Simulation summary

formula  symmetry  case  method  remark  result  measured
ScOF  Pmmn, no. 59  -  r2SCAN+D3(BJ)  doubtful  hole eff. mass (directional harmonic avg.) 1.453 mₑ  -
elpasolite Rb2NaYF6  Fm-3m  (111) surface, ending in half a plane of Na over RbF3, from the bulk band edges  DFT (r2SCAN)  -  surface electron affinity χ -0.6 eV  -
Ca3Co(SeO3)4  I4_1/a, no. 88  -  r2SCAN+U shifted to the HSE06 gap  -  n∞ 1.74; electronic dielectric constant 3.03; index of refraction at 589 nm 1.77; double refraction at long wavelengths 0.008; Δn(589 nm) 0.010; Abbe no. 39  -
Sn3SSe5  R3, no. 146  under +3.6% shear between [1-100] and [11-20]  MACE-MPA-0+D3(BJ) (machine-learned potential)  -  E(ε) − E(0) 3.294 meV per atom; shearing stress 1.171 GPa  -
Cr2B  Fddd  (130) surface  DFT (r2SCAN)  -  specific surface energy 3.2 J/m^2  -
RhPtCuAl  Pmmm, no. 47  -  DFT-PBEsol  -  volume per atom 13 Å³/atom  -
Ti3Nb2Au  P4/mmm  -  PBEsol+SOC  -  calculated energy band gap 0.0 eV  -
Mg2Cd2InAsSe4  R3m, no. 160  -  DFT (r2SCAN)  -  net magnetization 0.0 μ_B/atom  -
Ba2Pt2Zn  Fdd2, no. 43  -  DFT (r2SCAN)  -  Re(ε) at 633 nm -1.5; imaginary permittivity ε″ at 633 nm 11  -
Sc3NiGe3  C2/m, no. 12  -  DFT (r2SCAN)  -  EFG tensor eigenvalue Vzz for Ni -2.38 ×10²¹ V/m²; η of the EFG at Ni 0.89; magnitude of the Ni quadrupole coupling constant 9.31 MHz; highest ν_NQR(Ni) 5.23 MHz  -
SrMn3(P2O7)2  P21/c  at 300 K  r2SCAN+U  -  cubic anharmonic force as a percentage of the harmonic force at classical thermal displacements 13; percent of heat-carrying phonon scattering due to four-phonon processes 7; coherence contribution to lattice thermal conductivity in percent 19  -
tetragonal PbTiO3  -  -  DFT (r2SCAN)  -  volume per atom 13 Å³/atom  volume 12.62 Å³/atom (298 K, diffraction)
rock-salt CsF  Fm-3m, no. 225  (001) in-plane biaxial strain of +0.75%  DFT (r2SCAN)  doubtful  hole eff. mass (directional harmonic avg.) 1.951 mₑ  -
La2RuPt3As4  P-4m2, no. 115  -  DFT (r2SCAN)  -  unscreened plasma frequency 2.74 eV; vF,rms 4.55 ×10⁵ m/s; ρλ 34.9 ×10⁻¹⁶ Ω m²; ħω_p,min 2.37 eV; maximum plasma frequency 2.91 eV; ρλ product along the best axis 30.6 ×10⁻¹⁶ Ω m²  -
Fe2OF3  Imma  -  r2SCAN+U  -  VBM offset between the two spin channels 1.27 eV; energy of the other spin channel's band edge above the conduction band minimum 2.56 eV  -
Mg6Zn5Ga2Sb2O18F2  I-4, no. 82  ion: Mn2+  r2SCAN+U, scaled to measurement  -  photoluminescence (PL) emission energy of divalent manganese from r2SCAN with a Hubbard U correction 2.54 eV  -
SmOBr  P4/nmm, no. 129  absolute temperature 300 K  r2SCAN+rVV10  -  lattice thermal conductivity 6.6 W m⁻¹ K⁻¹; lattice contribution to thermal conductivity in the isotopically pure limit 6.7 W m⁻¹ K⁻¹; lattice thermal conductivity at a crystallite size of 100 nm 5.1 W m⁻¹ K⁻¹; lattice thermal diffusivity 3.7 mm²/s; ρc_v 1.77 MJ/(m³ K); heat-capacity-weighted anharmonic linewidth-to-frequency ratio in percent 1.4  -
WTiSi3C5  P3m1, no. 156  -  PBEsol+SOC  doubtful: the cell's symmetry or starting geometry may have kept it from a lower structure  DOS near EF (about ±0.2 eV) 0.318 states/eV per atom  -
SmBi2O4I  P4/mmm, no. 123  absolute temperature 300 K  DFT (r2SCAN)  -  cubic anharmonic force as a percentage of the harmonic force at classical thermal displacements 16; percent of heat-carrying phonon scattering due to four-phonon processes 15; coherence contribution to lattice thermal conductivity in percent 3  -
FeCo2B  Pnma, no. 62  -  DFT (r2SCAN)  -  dω/dP of the highest-frequency phonon 3.9 cm-1/GPa; −∂ln ν/∂ln V for the topmost phonon mode 1.43; minimum mode Grüneisen parameter γ_min (ω ≥ 50 cm-1) 0.6; volumetric elastic modulus 233 GPa  -
SrVSeO6  P-31c  -  DFT (r2SCAN)  -  Weiss temperature -110 K  -
krieselite (Al2GeO4F2)  -  V_{Al}  DD-RSH-CAM  -  triple acceptor level (3-/2-) above Ev 5.08 eV; triple acceptor level (3-/2-) below Ec 4.05 eV  -
Nb4Fe4Si7  I4/mmm, no. 139  -  DFT (r2SCAN)  -  volume per atom 13 Å³/atom  -
HgGaSBr  P3m1, no. 156  -  hybrid DFT (HSE06)  -  calculated direct band gap 2.25 eV; calculated SOC-corrected band gap 1.31 eV; calculated minimum vertical band gap in the presence of SOC 2.22 eV  -
Sr3LaRuZnO8  Amm2, no. 38  -  hybrid DFT (HSE06)  -  net magnetization 0.2 μ_B/atom  -
Zn4P6N12S  I-43m, no. 217  -  DFT (r2SCAN)  signs depend on the cell's orientation  second harmonic generation (SHG) coefficient d14 3.02 pm/V  -
Mn9C2N4  P42/mnm  -  r2SCAN+rVV10  -  ΔEf -0.4 eV/atom  -
ScLu3Zr2  P-62m, no. 189  -  DFT (r2SCAN)  -  ΔEf 0.0 eV/atom  -
CuAlI2Br2  C2  -  hybrid DFT (HSE06)  -  calculated energy band gap 4.0 eV  -
Ba2NdNbO6  C2/m, no. 12  -  DFT (r2SCAN)  -  phonon contribution to the Helmholtz free energy (T = 50 K) 49 meV per atom; phonon contribution to the Helmholtz free energy (T = 100 K) 46 meV per atom; phonon contribution to the Helmholtz free energy (T = 200 K) 31 meV per atom; phonon contribution to the Helmholtz free energy (T = 298 K) 6 meV per atom; phonon contribution to the Helmholtz free energy (T = 600 K) -107 meV per atom; phonon contribution to the Helmholtz free energy (T = 1000 K) -314 meV per atom  -
C10H10BaO8S2  C2/c, no. 15  -  r2SCAN+rVV10  -  single-crystal elastic constant C11 84.0 GPa; single-crystal elastic constant C12 30.2 GPa; single-crystal elastic constant C13 32.7 GPa; single-crystal elastic constant C22 43.9 GPa; single-crystal elastic constant C23 21.7 GPa; single-crystal elastic constant C33 22.9 GPa  -
BaGe5  P6/mmm, no. 191  -  hybrid DFT (HSE06)  -  volume per atom 23 Å³/atom  BaGe5 (Imma): volume 23.24 Å³/atom (293 K, diffraction)